Calculations on Y4CO3 [P2/c] with r²SCAN yield an unscreened Drude plasma frequency ħω_p of 4.95 eV, a minimum unscreened plasma energy over polarizations of 4.42 eV, an energy of the lowest plasmon mode of 2.30 eV, an energy width of the transparent range above the plasmon of 0.09 eV, a plasmonic figure of merit −ε′/ε″ at 633 nm of 3.2 and a solar energy absorption of an opaque layer of 34 %.

Calculations on Ni<sub>9</sub>CuSn<sub>2</sub> [No. 123] with r²SCAN yield a computed energy band gap of 0.0 eV.

With r²SCAN, we obtain for K3Mg2NpS6 [C2/m] an energy above the convex hull of 47 meV per atom, an atomisation energy per atom of 3.93 eV/atom, a mass density of 3.46 g/cm3 and a formation energy per atom including spin-orbit coupling of -1.604 eV/atom.

Calculations on PdSnAs [No. 14] with r2SCAN+rVV10 yield a majority-minus-minority spin polarisation of the current of 0.00 %, an RMS Fermi velocity v<sub>F</sub>,rms of 5.94 10⁵ m/s, a ħω_p (minimum over directions) of 2.25 eV, a resistivity–MFP product of 42.6 10⁻¹⁶ Ω m², a ρ × λ (best axis) of 27.0 10⁻¹⁶ Ω m² and a resistivity × electron MFP, worst axis of 61.1 10⁻¹⁶ Ω m².

Calculations on zeta phase FeZn<sub>13</sub> with TASK yield an electronic density of states near the Fermi level (within about 0.4 eV) of 0.248 states/eV per atom.

Calculations on PdAu<sub>2</sub>Sn<sub>4</sub> [No. 166] with r²SCAN yield a Sn 5p orbital occupancy per atom of 2.5 and a barycentre of the filled part of the Sn 5p band referenced to the Fermi energy of -3.52 eV.

With r²SCAN, we obtain for LiCaGaF6 [P-31c] a single-axis rms displacement u<sub>rms</sub> (Li, 298 K) of 0.122 angstrom, a single-axis rms displacement u<sub>rms</sub> (Ca, 298 K) of 0.090 angstrom, a single-axis rms displacement u<sub>rms</sub> (Ga, 298 K) of 0.083 angstrom and a single-axis rms displacement u<sub>rms</sub> (F, 298 K) of 0.112 angstrom.

With r2SCAN+rVV10, we obtain for C12H10Cd2N16 [P-1] a V/N of 11 Å³ per atom. Measurements on it find a volume of 11.77 Å³/atom (293 K, diffraction).

Calculations on V5Ni [P2/m] (+1.5% biaxial strain in the (001) plane, other dimensions held) with r2SCAN+rVV10 yield an electronic density of states near the Fermi level (within about 0.2 eV) of 1.221 states/eV per atom, an E(ε) − E(0) of 7.939 meV per atom and a ⟨σ<sub>∥</sub>⟩ (tension positive) of 6.266 GPa.

With anisotropic Eliashberg theory in r2SCAN, we obtain for δ′-Ti<sub>2</sub>N a T<sub>c</sub> (anisotropic Eliashberg, r2SCAN, any SOC correction included) of 0.1 K.

Calculations on Ni2RhGa [P4/mmm] with r²SCAN yield a site-projected magnetic moment of Ni of 0.61 μ_B and a site-projected magnetic moment of Rh of 0.28 μ_B.

Calculations on La4Ni2In5 [P2/m] with r²SCAN yield an average partial charge on lanthanum by Bader partitioning of 1.27 e, an average partial charge on nickel by Bader partitioning of -1.01 e and an average partial charge on indium by Bader partitioning of -0.61 e.